DFT results

Experiment gives ScS (Fm-3m) a Sommerfeld coefficient of 5.16 mJ/(mol K²) (below 9 K, from the specific heat, on a polycrystal). When rock salt scandium monosulphide is calculated with r2SCAN with the coupling to phonons, the Sommerfeld coefficient γ (r2SCAN, SOC-corrected where applicable) is 4.56 mJ/(mol K²).